Computed values

r²SCAN run on Ba3Sb2O7 (space group #139) finished: elastic constant C11 = 202 GPa, elastic constant C12 = 65.4 GPa, elastic constant C13 = 71.9 GPa, elastic constant C33 = 198 GPa, elastic constant C44 = 47.8 GPa, elastic constant C66 = 56.4 GPa
HISS run on Eu2Cu2SiGe (space group P-6m2), on the lattice of Ca2Cu2SiGe (remark: doubtful: it relaxed to a cell whose proportions differ from the given one's by over 8%) finished: lowest Γ-point phonon frequency excluding acoustic modes (imaginary reported as negative) = 78.14 cm^-1
PET-MAD-S 1.6 (machine-learned potential) run on Zn2ZrO4 (space group #227) finished: longitudinal sound velocity v_l (polycrystalline) = 6.378 km/s, transverse wave speed c_T in a polycrystalline solid = 2.992 km/s, elastic Debye temperature θ_D = 442.4 K
r²SCAN run on Ni4GeB (space group #15) finished: Drude plasma energy ħΩ_p = 4.28 eV, Fermi velocity v_F (rms) = 3.70 ×10⁵ m/s, ρ_0λ product = 10.3 ×10⁻¹⁶ Ω m², plasma frequency along the direction where it is lowest = 3.95 eV, maximum plasma energy ħω_p = 4.72 eV, ρλ along the most favorable axis = 8.16 ×10⁻¹⁶ Ω m²
r²SCAN run on AgInSiS4 (space group #82), T/K = 600 finished: a-axis lattice thermal conductivity = 0.86 W/(m K), lattice thermal conductivity along the b axis = 0.86 W/(m K), lattice thermal conductivity along [001] = 0.84 W/(m K)
r²SCAN run on InGaZnO4 (space group P2/m), Ga on Zn's site next to Ga on Zn's site, an ordered alloy finished: ΔE relative to the closest pair (lowest found, q = +2, d = 4.61 Å) = -0.08 eV, ΔE relative to the closest pair (lowest found, q = +2, d = 4.68 Å) = -0.01 eV
r²SCAN run on TaWB2 (space group #38) finished: reflectivity for light of wavelength 450 nm = 47 %, reflectivity for light of wavelength 550 nm = 53 %, reflectivity for light of wavelength 633 nm = 56 %, reflectivity for light of wavelength 650 nm = 58 %
r2SCAN+rVV10 run on B4O5S (space group #5) finished: heat of formation = -2.17 eV/atom
r2SCAN+U+rVV10 run on Fr2MnI5 (space group #107) finished: valence-band effective DOS at 300 K = 1.6e+20 per cm³, ΔE to next VB (same spin) = 0.00 eV, energy distance to the opposite-spin VBM = 0.13 eV
Boltzmann equation in PET-MAD, on a structure that the potential relaxed and DFT didn't run on Ba5Ge2W2O15 (space group #164), temperature: 300 finished: Tr(κ_L)/3 at 300 K (BTE, ML interatomic potential) = 2.07 W/(m K), largest eigenvalue of the κ_l tensor at 300 K (MLIP + BTE) = 2.39 W/(m K), MLIP-BTE phonon thermal conductivity at 300 K, minimised over all directions = 1.44 W/(m K), ratio of maximum to minimum directional lattice thermal conductivity at 300 K from the Boltzmann transport equation with a machine learning interatomic potential = 1.66, MLIP-BTE average κ_lat at 300 K with no isotope scattering = 2.08 W/(m K), MLIP-predicted mean relative line width of the phonon modes at 300 K from the Peierls-Boltzmann equation = 6.55 %
r²SCAN run on LaMgPt2Ge2 (space group #164) finished: mean Bader atomic volume of lanthanum = 21.9 Å³, mean Bader atomic volume of magnesium = 5.5 Å³, mean Bader atomic volume of platinum = 26.1 Å³, mean Bader atomic volume of germanium = 18.8 Å³
r²SCAN run on SrGa3AlO7 (space group #15), configurationally random alloy finished: heat of formation = -2.55 eV/atom
r²SCAN run on TiCuGa (space group #187) finished: heat of formation = -0.37 eV/atom
RPBE run on Os4GeSi3 (100) (space group #4) finished: H adsorption energy (RPBE) = -0.35 eV, ΔE_CH3* (RPBE) = 0.59 eV, RPBE adsorption energy difference ΔE_H − ΔE_CH3 = -0.94 eV
r²SCAN run on Cu2Zn (space group #65) finished: volume = 12.1 A^3/atom
r2SCAN+rVV10 run on CsCaErBr6 (space group #149) finished: electron occupation of the 5p subshell per cesium atom = 6.0, Cs 5p-band center vs. VBM (occupied states) = -6.11 eV, electron occupation of the 5d subshell per erbium atom = 1.7, electron occupation of the 4p subshell per bromine atom = 5.6, Br 4p-band center vs. VBM (occupied states) = -0.88 eV
r2SCAN+rVV10 run on KOsONBr5 (space group #2) finished: heat of formation = -0.70 eV/atom
r2SCAN+rVV10 with HSE06 band edges run on WMoSe4 (space group #187), Se_W, Δμ at the growth limit of lowest defect ΔH_f (remark: further charges may be stable) finished: formation energy with the Fermi level at midgap = 3.00 eV
RPA@r2SCAN run on CuNi2Sn (space group #123) (remark: doubtful: the cell and its end members may not have kept one structure) finished: mixing energy relative to Ni3Sn and Cu3Sn in the Pm-3m structure = -5.745 meV/atom
r²SCAN run on Cu6Au3Ge (space group #11) finished: calculated energy band gap = 0.00 eV
r²SCAN run on Pd2Au2Zn (space group #12) finished: optical absorption per unit volume of a small spherical particle in water between 400 and 700 nm = 22 μm²/μm³, optical absorption per unit volume of a small spherical particle in water between 700 and 1350 nm = 5.4 μm²/μm³
r2SCAN+U run on CsCuO(O2) (space group #14), (121) face finished: surface energy γ = 0.17 J/m2
HSE run on ZrMnO4 (space group #14), under an applied pressure of 6 GPa finished: calculated energy band gap = 2.51 eV
r²SCAN run on HfOS (space group #198) finished: band gap pressure coefficient = -8.0 meV/GPa, calculated volume deformation potential of the band gap a_V = 1.21 eV, calculated V(∂E_g^dir/∂V) = -0.15 eV, bulk modulus of elasticity = 151 GPa
GGA-PBEsol run on WMn2Ge (space group #123) finished: elastic Debye temperature θ_D = 424.8 K
HSE06+BSE run on SrPbSn2O6 (space group #146), +0.8% uniaxial deformation along [0001] finished: binding energy of the lowest Q = 0 exciton = 0.475 eV, E_X (lowest bright state) = 3.434 eV, refractive index at 589 nm including excitonic effects = 2.226
GGA-PBEsol run on Sr4CdS5 (space group #139) finished: electron effective mass m* = 0.32 m₀
r²SCAN run on DyAuIn2 (space group #139) finished: volume = 22.8 A^3/atom
r²SCAN run on La2Zn (space group #63) finished: interband ε_2 at 3 eV = 8.4, interband ε_2 at 5 eV = 4.6
r2SCAN with the coupling to phonons run on La6ZnSi2 (space group Ama2), spin-orbit: if heavy finished: electronic heat capacity coefficient calculated with r2SCAN, after any correction for spin-orbit interaction = 52.11 mJ/(mol K²)
r2SCAN+rVV10 run on KTa2Te4 (space group #12) finished: N(E_F) with SOC = 0.45 per eV per atom
r2SCAN+U run on UNb2O7 (space group #63) finished: volume = 13.1 A^3/atom; vs experiment: volume 12.96 Å³/atom (diffraction)